Calculations on the (110) surface plane of tetragonal ordered PtGe$_{0.5}$Si$_{0.5}$ (P4mm, No. 99) (d$_{slab}$ = 9.8 Å) with GGA-PBEsol (remark: doubtful) yield an electronic DOS in a window of about ±0.2 eV centered on the Fermi energy of 0.165 states/eV per atom. Calculations on cubic PtCu$_3$ (Pm$\bar{3}$m, No. 221) (+2.4% uniaxial strain parallel to [001]) with RPBE yield an electronic DOS in a window of about ±0.2 eV centered on the Fermi energy of 0.391 states/eV per atom, a Fermi velocity averaged over the Fermi surface of 5.767 10⁵ m/s, an elastic strain energy of 2.097 meV atom⁻¹ and a uniaxial stress (tension positive) of 2.110 GPa. Calculations on α-Sn (Fd$\bar{3}$m, No. 227) (under 1 GPa pressure) with r²SCAN yield an electronic DOS in a window of about ±0.2 eV centered on the Fermi energy of 0.024 states/eV per atom. Calculations on trigonal Hf$_2$VN$_3$ (P$\bar{3}$m1, No. 164) with LDA (remark: doubtful) yield an electronic DOS in a window of about ±0.2 eV centered on the Fermi energy of 0.452 states/eV per atom. With GGA-PBE, we obtain for trigonal RuNbN$_2$ (P$\bar{3}$m1, No. 164) (with the lattice vectors of TaNbN$_2$) an electronic DOS in a window of about ±0.2 eV centered on the Fermi energy of 0.792 states/eV per atom. Calculations on CsCl-type CoAl with GGA-PBE yield an electronic DOS in a window of about ±0.2 eV centered on the Fermi energy of 0.429 states/eV per atom, a Fermi velocity averaged over the Fermi surface of 2.838 10⁵ m/s, a shear modulus (VRH average) of 109.7 GPa, a modulus of elasticity (Hill average) of 273.6 GPa, a C$_{11}$ of 280.5 GPa and a C$_{12}$ of 130.1 GPa. Measurements on it find a Young's modulus of 300 GPa (B2, 250 K). With GGA-PBEsol, we obtain for hexagonal Nb$_4$VN$_5$ (P$\bar{6}$m2, No. 187) ((0001) in-plane biaxial strain of +2%, no out-of-plane cell relaxation) an electronic DOS in a window of about ±0.2 eV centered on the Fermi energy of 0.157 states/eV per atom, an elastic strain energy of 19.31 meV atom⁻¹ and an average in-plane normal stress (+ tensile, − compressive) of 14.82 GPa. Calculations on AlB2-type TiB2 (P6/mmm) with r²SCAN yield an electronic DOS in a window of about ±0.2 eV centered on the Fermi energy of 0.124 states/eV per atom, a directionally averaged bare plasma frequency of 3.718 eV, an intraband plasma frequency ω$_p$ (E ∥ ab) of 3.823 eV, a direction-averaged ρλ of 22.77 10⁻¹⁶ Ω m², an in-plane ρ$_0$ × λ (⊥ c) of 20.86 10⁻¹⁶ Ω m² and a c-axis resistivity–mean free path product of 27.87 10⁻¹⁶ Ω m². With GGA-PBE, we obtain for TiTaVC2 (R3m) an electronic DOS in a window of about ±0.2 eV centered on the Fermi energy of 0.413 states/eV per atom. Calculations on rhombohedral Ba$_2$N (R$\bar{3}$m, No. 166) ((0001) in-plane biaxial strain of +3%, no out-of-plane cell relaxation) with rVV10 yield an electronic DOS in a window of about ±0.2 eV centered on the Fermi energy of 0.616 states/eV per atom and a Fermi velocity averaged over the Fermi surface of 2.790 10⁵ m/s. With revPBE, we obtain for CrB-type NiB (under 9 GPa pressure) an electronic DOS in a window of about ±0.2 eV centered on the Fermi energy of 0.275 states/eV per atom and a Fermi velocity averaged over the Fermi surface of 4.869 10⁵ m/s. Calculations on Al2CGe (P63/mmc) with AM05 (remark: doubtful) yield an electronic DOS in a window of about ±0.2 eV centered on the Fermi energy of 0.114 states/eV per atom. Calculations on tetragonal LaPd$_2$Ga$_2$ (I4/mmm, No. 139) with GGA-PBEsol yield an electronic DOS in a window of about ±0.2 eV centered on the Fermi energy of 0.801 states/eV per atom. Calculations on C54 TiSi2 (Fddd) (+0.75% uniaxial strain along [010]) with WC yield an electronic DOS in a window of about ±0.2 eV centered on the Fermi energy of 0.365 states/eV per atom. With GGA-PBE, we obtain for trigonal TaNbSi (P3m1, No. 156) an electronic DOS in a window of about ±0.2 eV centered on the Fermi energy of 0.482 states/eV per atom and a Fermi velocity averaged over the Fermi surface of 5.345 10⁵ m/s. Calculations on hexagonal ordered Hf$_{0.75}$Ti$_{0.25}$N (P$\bar{6}$m2, No. 187) with PBE+SOC yield an electronic DOS in a window of about ±0.2 eV centered on the Fermi energy of 0.274 states/eV per atom. Calculations on hexagonal ScAuGe (P6$_3$mc, No. 186) ((0001) plane strained biaxially by -3%) with GGA-PBEsol (remark: doubtful) yield an electronic DOS in a window of about ±0.2 eV centered on the Fermi energy of 0.187 states/eV per atom. Calculations on rhombohedral GaBAs$_2$ (R$\bar{3}$m, No. 166) with GGA-PBEsol yield an electronic DOS in a window of about ±0.2 eV centered on the Fermi energy of 0.355 states/eV per atom and a Fermi velocity averaged over the Fermi surface of 10.13 10⁵ m/s. Calculations on hcp Re with GGA-PBE yield an electronic DOS in a window of about ±0.2 eV centered on the Fermi energy of 0.807 states/eV per atom. With GGA-PBE, we obtain for Rb (Im-3m) an electronic DOS in a window of about ±0.2 eV centered on the Fermi energy of 0.904 states/eV per atom and a Fermi velocity averaged over the Fermi surface of 7.340 10⁵ m/s. Calculations on tetragonal PdPtGe (I$\bar{4}$m2, No. 119) with GGA-PBE yield an electronic DOS in a window of about ±0.2 eV centered on the Fermi energy of 0.288 states/eV per atom and a Fermi velocity averaged over the Fermi surface of 9.435 10⁵ m/s. Calculations on tetragonal WVC$_2$ (P$\bar{4}$m2, No. 115) with SCAN yield an electronic DOS in a window of about ±0.2 eV centered on the Fermi energy of 0.581 states/eV per atom and a Fermi velocity averaged over the Fermi surface of 3.873 10⁵ m/s. Calculations on monoclinic NbWS$_4$ (Cm, No. 8) with PBE+D3(BJ) yield an electronic DOS in a window of about ±0.2 eV centered on the Fermi energy of 0.447 states/eV per atom. With GGA-PBEsol, we obtain for tetragonal HfTaC$_2$ (P4/nmm, No. 129) an electronic DOS in a window of about ±0.2 eV centered on the Fermi energy of 0.231 states/eV per atom, a shear modulus (VRH average) of 222.0 GPa, a modulus of elasticity (Hill average) of 532.2 GPa, a C$_{11}$ of 569.8 GPa, a C$_{12}$ of 200.0 GPa and a C$_{13}$ of 110.3 GPa. Experiment gives HfTaC2 (alloy, Fm-3m) a Young's modulus of 523.8 GPa. With PBE+SOC, we obtain for tetragonal ZrRuPtSi$_2$ (I$\bar{4}$m2, No. 119) an electronic DOS in a window of about ±0.2 eV centered on the Fermi energy of 0.369 states/eV per atom. Calculations on cubic LaZn (Pm$\bar{3}$m, No. 221) with GGA-PBEsol yield an electronic DOS in a window of about ±0.2 eV centered on the Fermi energy of 1.008 states/eV per atom, a Fermi velocity averaged over the Fermi surface of 4.278 10⁵ m/s, a shear modulus (VRH average) of 26.93 GPa, a modulus of elasticity (Hill average) of 69.15 GPa, a C$_{11}$ of 73.70 GPa and a C$_{12}$ of 43.16 GPa. Calculations on tetragonal VZr$_2$N$_3$ (I4/mmm, No. 139) (with the lattice vectors of HfZr$_2$N$_3$) with LDA yield an electronic DOS in a window of about ±0.2 eV centered on the Fermi energy of 0.589 states/eV per atom, an electron spin polarization in an energy window around E$_F$ of 29.67 % and a largest atomic spin magnetic moment of 0.757 μB. With GGA-PBEsol, we obtain for cubic LiPd$_7$ (Fm$\bar{3}$m, No. 225) an electronic DOS in a window of about ±0.2 eV centered on the Fermi energy of 1.473 states/eV per atom. Calculations on NaCl-type ScP with r²SCAN yield an electronic DOS in a window of about ±0.2 eV centered on the Fermi energy of 0.104 states/eV per atom, a directionally averaged bare plasma frequency of 2.685 eV and a direction-averaged ρλ of 49.52 10⁻¹⁶ Ω m². Calculations on δ′-NbN (P63/mmc) (-1% biaxial strain in the (0001) plane) with WC yield an electronic DOS in a window of about ±0.2 eV centered on the Fermi energy of 0.190 states/eV per atom and a Fermi velocity averaged over the Fermi surface of 4.655 10⁵ m/s. With GGA-PBEsol, we obtain for Ti2Ga (P63/mmc) (-1.5% biaxial strain in the (0001) plane) an electronic DOS in a window of about ±0.2 eV centered on the Fermi energy of 1.085 states/eV per atom, a directionally averaged bare plasma frequency of 3.612 eV, an intraband plasma frequency ω$_p$ (E ∥ ab) of 2.996 eV, an ω$_p$ ∥ c of 4.603 eV, a direction-averaged ρλ of 10.46 10⁻¹⁶ Ω m² and an in-plane ρ$_0$ × λ (⊥ c) of 14.05 10⁻¹⁶ Ω m². Calculations on cubic LaSe (Fm$\bar{3}$m, No. 225) (with the lattice vectors of LaS) with r²SCAN yield an electronic DOS in a window of about ±0.2 eV centered on the Fermi energy of 0.525 states/eV per atom, a Fermi velocity averaged over the Fermi surface of 7.654 10⁵ m/s, a shear modulus (VRH average) of 40.69 GPa, a modulus of elasticity (Hill average) of 109.3 GPa, a C$_{11}$ of 285.1 GPa and a C$_{12}$ of 30.90 GPa.